Calculated properties

Within DFT (r2SCAN), L21 Au₂ZrIn is found to have a most intense Raman peak of 83 cm⁻¹. Within DFT (r2SCAN), TiAuGa [F-43m] is found to have a most intense Raman peak of 229 cm⁻¹, a percentage contribution of the strongest mode to the total integrated Raman intensity of 69, a Raman scattering efficiency of the most intense mode of 17000 ×10⁻⁹ per cm per sr, a differential Raman cross section per unit volume summed over all lines of 25000 ×10⁻⁹ per cm per sr and an average high-frequency dielectric constant ε_∞ of 22.30. cubic intermetallic Co₂CrGa [#225] was studied in DFT (r2SCAN), where its most intense Raman peak equals 241 cm⁻¹. tetragonal AgAl₃As₂Se₂ [#115] was studied in DFT (r2SCAN), where its most intense Raman peak equals 125 cm⁻¹, its percentage contribution of the strongest mode to the total integrated Raman intensity equals 50, its Raman scattering efficiency of the most intense mode equals 880 ×10⁻⁹ per cm per sr, its differential Raman cross section per unit volume summed over all lines equals 1800 ×10⁻⁹ per cm per sr and its average high-frequency dielectric constant ε_∞ equals 7.05. Within DFT (r2SCAN), rhombohedral Ag₃SF [#146] is found to have a most intense Raman peak of 58 cm⁻¹, a percentage contribution of the strongest mode to the total integrated Raman intensity of 22, a Raman scattering efficiency of the most intense mode of 1700 ×10⁻⁹ per cm per sr, a differential Raman cross section per unit volume summed over all lines of 7900 ×10⁻⁹ per cm per sr and an average high-frequency dielectric constant ε_∞ of 6.49. Within DFT (r2SCAN), Sc2S3 [Fddd] is found to have a most intense Raman peak of 269 cm⁻¹, a percentage contribution of the strongest mode to the total integrated Raman intensity of 33, a Raman scattering efficiency of the most intense mode of 860 ×10⁻⁹ per cm per sr, a differential Raman cross section per unit volume summed over all lines of 2600 ×10⁻⁹ per cm per sr and an average high-frequency dielectric constant ε_∞ of 7.08. Within DFT (r2SCAN), delta1-lithium zinc orthophosphate is found to have a most intense Raman peak of 959 cm⁻¹, a percentage contribution of the strongest mode to the total integrated Raman intensity of 37, a Raman scattering efficiency of the most intense mode of 44 ×10⁻⁹ per cm per sr, a differential Raman cross section per unit volume summed over all lines of 120 ×10⁻⁹ per cm per sr and an average high-frequency dielectric constant ε_∞ of 2.59. monoclinic silver niobium oxide (Ag₂Nb₄O₁₁) [#9] was studied in DFT (r2SCAN), where its most intense Raman peak equals 605 cm⁻¹, its percentage contribution of the strongest mode to the total integrated Raman intensity equals 11, its Raman scattering efficiency of the most intense mode equals 830 ×10⁻⁹ per cm per sr, its differential Raman cross section per unit volume summed over all lines equals 7900 ×10⁻⁹ per cm per sr and its average high-frequency dielectric constant ε_∞ equals 6.09. Within DFT (r2SCAN), monoclinic SrZrSi₂O₇ [#5] is found to have a most intense Raman peak of 532 cm⁻¹, a percentage contribution of the strongest mode to the total integrated Raman intensity of 11, a Raman scattering efficiency of the most intense mode of 16 ×10⁻⁹ per cm per sr, a differential Raman cross section per unit volume summed over all lines of 150 ×10⁻⁹ per cm per sr and an average high-frequency dielectric constant ε_∞ of 3.19. ilmenite-type lithium metaniobate [#148] was studied in DFT (r2SCAN), where its most intense Raman peak equals 730 cm⁻¹, its percentage contribution of the strongest mode to the total integrated Raman intensity equals 47, its Raman scattering efficiency of the most intense mode equals 580 ×10⁻⁹ per cm per sr, its differential Raman cross section per unit volume summed over all lines equals 1200 ×10⁻⁹ per cm per sr and its average high-frequency dielectric constant ε_∞ equals 4.15. As measured, LiNbO3 (R3c) has an electronic permittivity of 4.5 (single crystal, at 1060 nm, square of refractive index at 1.06 um). Within DFT (r2SCAN), GaAl7O12 [R-3] is found to have a most intense Raman peak of 758 cm⁻¹, a percentage contribution of the strongest mode to the total integrated Raman intensity of 24, a Raman scattering efficiency of the most intense mode of 4.4 ×10⁻⁹ per cm per sr, a differential Raman cross section per unit volume summed over all lines of 18 ×10⁻⁹ per cm per sr and an average high-frequency dielectric constant ε_∞ of 3.16. frankdicksonite (barium difluoride) was studied in DFT (r2SCAN), where its most intense Raman peak equals 243 cm⁻¹, its percentage contribution of the strongest mode to the total integrated Raman intensity equals 100, its Raman scattering efficiency of the most intense mode equals 39 ×10⁻⁹ per cm per sr, its differential Raman cross section per unit volume summed over all lines equals 39 ×10⁻⁹ per cm per sr and its average high-frequency dielectric constant ε_∞ equals 2.27. When it is measured, the electronic permittivity is 2.18. monoclinic cadmium zinc telluride (Cd₂ZnTe₃) [#9] was studied in r2SCAN+rVV10 and r2SCAN, where its most intense Raman peak equals 119 cm⁻¹, its percentage contribution of the strongest mode to the total integrated Raman intensity equals 29, its Raman scattering efficiency of the most intense mode equals 160 ×10⁻⁹ per cm per sr, its differential Raman cross section per unit volume summed over all lines equals 550 ×10⁻⁹ per cm per sr and its average high-frequency dielectric constant ε_∞ equals 7.65. Within DFT (r2SCAN), SrMgH4 [Cmc21] is found to have a most intense Raman peak of 1367 cm⁻¹, a percentage contribution of the strongest mode to the total integrated Raman intensity of 13, a Raman scattering efficiency of the most intense mode of 44 ×10⁻⁹ per cm per sr, a differential Raman cross section per unit volume summed over all lines of 330 ×10⁻⁹ per cm per sr and an average high-frequency dielectric constant ε_∞ of 3.80. Cs2NaSmCl6 [Fm-3m] was studied in r2SCAN+rVV10 and r2SCAN, where its most intense Raman peak equals 117 cm⁻¹, its percentage contribution of the strongest mode to the total integrated Raman intensity equals 80, its Raman scattering efficiency of the most intense mode equals 120 ×10⁻⁹ per cm per sr, its differential Raman cross section per unit volume summed over all lines equals 150 ×10⁻⁹ per cm per sr and its average high-frequency dielectric constant ε_∞ equals 2.69. Within DFT (r2SCAN), M-type lutetium orthotantalate [#15] is found to have a most intense Raman peak of 824 cm⁻¹, a percentage contribution of the strongest mode to the total integrated Raman intensity of 33, a Raman scattering efficiency of the most intense mode of 300 ×10⁻⁹ per cm per sr, a differential Raman cross section per unit volume summed over all lines of 900 ×10⁻⁹ per cm per sr and an average high-frequency dielectric constant ε_∞ of 4.40. Measurements on LuTaO4 (M'-type fergusonite, P2/a, P2/c) find an electronic permittivity of 4.18 (ceramic, 300 K, infrared reflectivity fit). hexagonal antiperovskite Ba₃SbN was studied in r2SCAN+rVV10 and r2SCAN, where its most intense Raman peak equals 57 cm⁻¹, its percentage contribution of the strongest mode to the total integrated Raman intensity equals 50, its Raman scattering efficiency of the most intense mode equals 2500 ×10⁻⁹ per cm per sr, its differential Raman cross section per unit volume summed over all lines equals 5000 ×10⁻⁹ per cm per sr and its average high-frequency dielectric constant ε_∞ equals 9.00. monoclinic YS₂ (yttrium disulfide) [#12] was studied in DFT (r2SCAN), where its most intense Raman peak equals 517 cm⁻¹, its percentage contribution of the strongest mode to the total integrated Raman intensity equals 34, its Raman scattering efficiency of the most intense mode equals 1700 ×10⁻⁹ per cm per sr, its differential Raman cross section per unit volume summed over all lines equals 5100 ×10⁻⁹ per cm per sr and its average high-frequency dielectric constant ε_∞ equals 6.21. Within r2SCAN+rVV10 and r2SCAN, epsilon-indium(II) selenide is found to have a most intense Raman peak of 114 cm⁻¹, a percentage contribution of the strongest mode to the total integrated Raman intensity of 90, a Raman scattering efficiency of the most intense mode of 11000 ×10⁻⁹ per cm per sr, a differential Raman cross section per unit volume summed over all lines of 12000 ×10⁻⁹ per cm per sr and an average high-frequency dielectric constant ε_∞ of 7.23. When InSe (phase not stated) is measured, the electronic permittivity is 6.2 (in the basal plane). Within DFT (r2SCAN), orthorhombic Sn₂IF₃ [#20] is found to have a most intense Raman peak of 55 cm⁻¹, a percentage contribution of the strongest mode to the total integrated Raman intensity of 32, a Raman scattering efficiency of the most intense mode of 630 ×10⁻⁹ per cm per sr, a differential Raman cross section per unit volume summed over all lines of 2000 ×10⁻⁹ per cm per sr and an average high-frequency dielectric constant ε_∞ of 4.48. Within DFT (r2SCAN), monoclinic BiAl(BO₃)₂ [#5] is found to have a most intense Raman peak of 261 cm⁻¹, a percentage contribution of the strongest mode to the total integrated Raman intensity of 21, a Raman scattering efficiency of the most intense mode of 92 ×10⁻⁹ per cm per sr, a differential Raman cross section per unit volume summed over all lines of 440 ×10⁻⁹ per cm per sr and an average high-frequency dielectric constant ε_∞ of 2.97. orthorhombic AgCu₂PS₄ [#31] was studied in DFT (r2SCAN), where its most intense Raman peak equals 384 cm⁻¹, its percentage contribution of the strongest mode to the total integrated Raman intensity equals 46, its Raman scattering efficiency of the most intense mode equals 8900 ×10⁻⁹ per cm per sr, its differential Raman cross section per unit volume summed over all lines equals 19000 ×10⁻⁹ per cm per sr and its average high-frequency dielectric constant ε_∞ equals 7.81. Within r2SCAN+rVV10 and r2SCAN, BaAg2HfS4 [I222] is found to have a most intense Raman peak of 366 cm⁻¹, a percentage contribution of the strongest mode to the total integrated Raman intensity of 30, a Raman scattering efficiency of the most intense mode of 1700 ×10⁻⁹ per cm per sr, a differential Raman cross section per unit volume summed over all lines of 5800 ×10⁻⁹ per cm per sr and an average high-frequency dielectric constant ε_∞ of 6.13. Within r2SCAN+rVV10 and r2SCAN, monoclinic BiSbTe₃ [#11] is found to have a most intense Raman peak of 93 cm⁻¹, a percentage contribution of the strongest mode to the total integrated Raman intensity of 20, a Raman scattering efficiency of the most intense mode of 84000 ×10⁻⁹ per cm per sr, a differential Raman cross section per unit volume summed over all lines of 420000 ×10⁻⁹ per cm per sr and an average high-frequency dielectric constant ε_∞ of 22.08. Within DFT (r2SCAN), orthorhombic Na₂ZnSiO₄ (sodium zinc orthosilicate) [#33] is found to have a most intense Raman peak of 385 cm⁻¹, a percentage contribution of the strongest mode to the total integrated Raman intensity of 29, a Raman scattering efficiency of the most intense mode of 21 ×10⁻⁹ per cm per sr, a differential Raman cross section per unit volume summed over all lines of 72 ×10⁻⁹ per cm per sr and an average high-frequency dielectric constant ε_∞ of 2.63. Within DFT (r2SCAN), rhombohedral rubidium holmium oxide (RbHoO₂) [#166] is found to have a most intense Raman peak of 367 cm⁻¹ and an average high-frequency dielectric constant ε_∞ of 3.46. orthorhombic indium aluminum sulfide (InAlS₃) [#36] was studied in r2SCAN+rVV10 and r2SCAN, where its most intense Raman peak equals 325 cm⁻¹, its percentage contribution of the strongest mode to the total integrated Raman intensity equals 32, its Raman scattering efficiency of the most intense mode equals 1400 ×10⁻⁹ per cm per sr, its differential Raman cross section per unit volume summed over all lines equals 4300 ×10⁻⁹ per cm per sr and its average high-frequency dielectric constant ε_∞ equals 5.99. Within DFT (r2SCAN), trigonal K₂TiF₆ (dipotassium hexafluorotitanate) [#164] is found to have a most intense Raman peak of 605 cm⁻¹, a percentage contribution of the strongest mode to the total integrated Raman intensity of 42, a Raman scattering efficiency of the most intense mode of 53 ×10⁻⁹ per cm per sr, a differential Raman cross section per unit volume summed over all lines of 130 ×10⁻⁹ per cm per sr and an average high-frequency dielectric constant ε_∞ of 2.24. tetragonal Cu₂GaBSe₄ [#82] was studied in DFT (r2SCAN), where its most intense Raman peak equals 198 cm⁻¹, its percentage contribution of the strongest mode to the total integrated Raman intensity equals 33, its Raman scattering efficiency of the most intense mode equals 3700 ×10⁻⁹ per cm per sr, its differential Raman cross section per unit volume summed over all lines equals 11000 ×10⁻⁹ per cm per sr and its average high-frequency dielectric constant ε_∞ equals 9.01. Within r2SCAN+rVV10 and r2SCAN, BaSrAuSb [F-43m] is found to have a most intense Raman peak of 104 cm⁻¹, a percentage contribution of the strongest mode to the total integrated Raman intensity of 68, a Raman scattering efficiency of the most intense mode of 4300 ×10⁻⁹ per cm per sr, a differential Raman cross section per unit volume summed over all lines of 6400 ×10⁻⁹ per cm per sr and an average high-frequency dielectric constant ε_∞ of 16.50. Within DFT (r2SCAN), La4N2S3 [Pnnm] is found to have a most intense Raman peak of 201 cm⁻¹, a percentage contribution of the strongest mode to the total integrated Raman intensity of 19, a Raman scattering efficiency of the most intense mode of 470 ×10⁻⁹ per cm per sr, a differential Raman cross section per unit volume summed over all lines of 2400 ×10⁻⁹ per cm per sr and an average high-frequency dielectric constant ε_∞ of 6.32. Within r2SCAN+rVV10 and r2SCAN, orthorhombic In₂S₃ (diindium trisulfide) [#44] is found to have a most intense Raman peak of 208 cm⁻¹, a percentage contribution of the strongest mode to the total integrated Raman intensity of 63, a Raman scattering efficiency of the most intense mode of 3000 ×10⁻⁹ per cm per sr, a differential Raman cross section per unit volume summed over all lines of 4700 ×10⁻⁹ per cm per sr and an average high-frequency dielectric constant ε_∞ of 5.61. In experiments on In2S3 (β, I41/amd), the electronic permittivity is 6.5 (300 K, n-type).